Computed values

Calculations on PbCdSnTe3 (P3m1) (+1.2% biaxial strain in the (0001) plane) with vdW-DF3-opt2 yield a mean atomic volume of 31.6 Å3/atom.

With PET-OMat-S (machine-learned potential), we obtain for Cr1 Mo1 Pt8 (No. 83) a mean atomic volume of 15.2 Å3/atom.

Calculations on C8H12 (No. 15) with r2SCAN+D3(BJ) yield a mean atomic volume of 8.0 Å3/atom. In experiments on it, the volume is 7.89 Å³/atom (133 K, diffraction).

Calculations on MnFe2Co3 (P4/mmm) with r²SCAN yield a mean atomic volume of 11.5 Å3/atom.